First-principles data

We ran r2SCAN+rVV10 on Rb3Cd2Br3Cl4 [Immm] and found that its energy above the hull (EAH) is 35 meV/atom, its crystal binding energy relative to isolated atoms is 2.96 eV atom⁻¹ and its mass density is 3.77 g/cm3. We ran r²SCAN on CdScIO6 [P-31c] and found that its energy above the hull (EAH) is 0.0 meV/atom, its crystal binding energy relative to isolated atoms is 4.15 eV atom⁻¹, its mass density is 5.50 g/cm3 and its E_form (SOC) is -1.539 eV atom⁻¹. We ran r²SCAN on LaHfFe2 [No. 139] and found that its net spin moment is 1.06 μB per atom. We ran r2SCAN+U on Sr2CrTiO6 [C2/m] and found that its elastic constant C46 is 0.7 GPa. We ran r²SCAN on ZnSnTeO6 [No. 163] and found that its rigidity modulus is 96.6 GPa, its Young's modulus is 248 GPa, its negative ratio of transverse to axial strain is 0.28, its mass density is 6.74 g/cm3, its bulk modulus B is 191 GPa and its universal anisotropy index A^U is 0.26. We ran HSE06 on TaNb2N3 [No. 155] and found that its volume is 10.7 A^3/atom. Experimentally, WN (P-6m2) has a = 2.89, c = 2.83 Å (diffraction) and a density of 15940 kg/m³ (hexagonal). We ran r²SCAN on δ-WN and found that its cell length a is 2.860 Å, its c-axis lattice parameter is 2.894 Å, its mass density is 16.02 g/cm3, its average nearest-neighbor distance is 2.196 Å and its average nearest-neighbor distance around W (CN = 6) is 2.196 Å. When Fr2K2OI2 [No. 139] is calculated with r2SCAN+rVV10, the energy above the hull (EAH) is 10 meV/atom, the mass density is 4.68 g/cm3 and the E_form (SOC) is -1.511 eV atom⁻¹. We ran r2SCAN+U on Mg2CoTa2O8 [No. 15] (at a temperature of 300 K) and found that its lattice contribution to the thermal conductivity is 5.0 W/m·K, its isotope-pure lattice thermal conductivity (LTC) is 5.0 W/m·K, its lattice thermal conductivity at a crystallite size of 100 nm is 3.5 W/m·K, its phononic thermal diffusivity is 1.8 mm²/s, its volumetric heat capacity at constant volume is 2.79 MJ/(m³ K) and its heat-capacity-weighted anharmonic phonon linewidth as a percentage of frequency is 1.7. We ran r²SCAN on SrAg3As2 [No. 12] and found that its ⟨V_Bader⟩(Sr) is 19.4 Å3, its ⟨V_Bader⟩(Ag) is 19.5 Å3 and its ⟨V_Bader⟩(As) is 25.6 Å3. We ran r²SCAN on YMgFe [No. 12] and found that its magnetic ordering (Curie) temperature is 761 K, its mean-field transition temperature T_MF is 1120 K, its Curie–Weiss temperature is 1120 K and its bandwidth of the spin-wave dispersion is 459 meV. We ran r2SCAN+U on CaMnF6 [No. 12] and found that its hole effective mass at 10 degrees from the direction perpendicular to the bc plane is 6.3 m_e, its effective mass of holes in the b direction is 14 m_e and its valence-band hole effective mass at an angle of 10° to c is 16 m_e. When monolayer GaS on WSi2(110) is calculated with r2SCAN+rVV10, the work per unit area to rigidly separate the interface is 0.617 J m-2, the vertical separation d_z at the interface is 2.819 Å, the contact work function is 4.341 eV and the ΔE_vac on adding the sheet is -0.166 eV. We ran r²SCAN on TaRuRhCu [F-43m] and found that its ⟨V_Bader⟩(Ta) is 12.6 Å3, its ⟨V_Bader⟩(Ru) is 16.6 Å3, its ⟨V_Bader⟩(Rh) is 16.5 Å3 and its ⟨V_Bader⟩(Cu) is 11.1 Å3. We ran r²SCAN on PdPtAuSn [I-4m2] and found that its color coordinate L* is 75, its CIELAB a* is -1, its b* value is 1 and its chroma (C*_ab) is 1. When the IrPdGe2(100) surface [No. 31] (10.9-Å-thick slab) is calculated with r2SCAN+SOC (remark: doubtful: it includes the strain energy of another functional's geometry), the γ_surf is 1.61 J m-2.